Experimental results

compound	cell volume (lab-measured) [Å³]
W3P (tetragonal, I-4, Z = 8)	466.5
BaAg8S5 (P21/m, 56 atoms per cell, diffraction)	1153
PbTe (Fm-3m, Z = 4, single crystal, 300 K)	269.6
MnSn2 (I4/mcm, Z = 4, diffraction)	239.6
Li3GaP2 (Cmce, 48 atoms per cell, diffraction)	793.3
KCoF3 (perovskite, Pm-3m, Z = 1, 298 K, cubic or pseudocubic cell)	67.37
CoFe2O4 (spinel, Fd-3m, 56 atoms per cell)	590.6
Pb2Ni3S2 (shandite, R-3m, hexagonal axes, Z = 3)	367.6
Pu (ε, bcc A2, Im-3m, 2 atoms per cell, 783 K)	48.19
Li2MnSiO4 (Pmn21, 16 atoms per cell, powder)	170.8
H15C6SNF4 (P-1, Z = 2, 153 K, diffraction)	475.9
SnF4 (SnF4 type, I4/mmm, 10 atoms per cell)	129.9
Sr2CuWO6 (I4/m, 20 atoms per cell, powder XRD)	248.1
In3Pd5 (Pbam, Z = 2, diffraction)	261.6
Bi2Fe4O9 (orthorhombic Pbam, Pbam, 30 atoms per cell, 300 K, neutron powder diffraction)	404.6
PoCl2 (Pmmm, 3 atoms per cell, diffraction)	71.32
NaCuUSe3 (Cmcm, Z = 4, single crystal, single-crystal X-ray diffraction)	575.3
Ni3Sb (Pmmn, Z = 2, diffraction)	104.1
CuTe2I (P21/c, 16 atoms per cell, diffraction)	495.8
Bi4Te5 (P-3m1, Z = 3)	915.5
Zr6Ni8Be15 (G phase, Mg6Cu16Si7 type, Fm-3m, Z = 4, nominal composition)	1353
NiS2 (pyrite, Pa-3, Z = 4, powder, X-ray diffraction)	183.4
PrH3CSO7 (P41, Z = 4, 296 K, diffraction)	573.1
Ce6Mg23Ge (Fm-3m, 120 atoms per cell, 298 K, diffraction)	3110
GdCu5 (P6/mmm, Z = 1, diffraction)	90.09
K3NbAs2O9 (Pnma, Z = 4, diffraction)	957.8
KInMo2O8 (Pnma, Z = 4, diffraction)	759
Cs6C60 (bcc, Im-3, Z = 2, powder, X-ray Rietveld refinement)	1639
AlTh2 (CuAl2 type, I4/mcm, 12 atoms per cell)	340
NiH6C4O6 (P21/c, Z = 2, 298 K, diffraction)	325.1
MnAu (tetragonally distorted CsCl type, P4/mmm, 2 atoms per cell, phase stable below 600 C)	34.1
S (Fddd, 128 atoms per cell, diffraction)	3299